1. Tb3FeAlS7 (P63): r2SCAN meta-GGA formation energy from the elements -1.86 eV per atom
2. Co₄PtAl₅ (P4/mmm, tetragonal): WC (remark: doubtful: it includes the strain energy of another functional's geometry) formation energy from the elements -0.68 eV per atom
3. B2 YRh (Pm3̄m, cubic): BLYP formation energy from the elements -0.97 eV per atom [measured: formation enthalpy = -152 kJ/mol (298 K, high temperature calorimetry)]
4. KSc₃In₂Se₂S₄ (C2/m, monoclinic): r2SCAN+rVV10 formation energy from the elements -1.65 eV per atom
5. Ge₄SSe₂Te (P2/m, monoclinic): DFT (PBEsol) formation energy from the elements -0.18 eV per atom
6. YZn₃Al (I4mm, tetragonal): r2SCAN meta-GGA formation energy from the elements -0.39 eV per atom
7. CaCrMoO₆ (Cm, monoclinic): DFT (PBEsol) formation energy from the elements -2.23 eV per atom
8. C₄H₁₄Cl₄N₂Pd (P2₁/c, monoclinic): r2SCAN+rVV10 formation energy from the elements -0.46 eV per atom
9. Sm₂TmIn₃Te₆ (C2/m, monoclinic): r2SCAN+rVV10 formation energy from the elements -1.14 eV per atom
10. Co₃SiAl₂ (P4/mmm, tetragonal): DFT (PBEsol) formation energy from the elements -0.63 eV per atom
11. cubic Mg₂Si: rev-vdW-DF2 formation energy from the elements -0.17 eV per atom [measured: formation enthalpy = -67 kJ/mol]
12. GaAlAsP (R3m): HSE06 hybrid DFT formation energy from the elements -0.56 eV per atom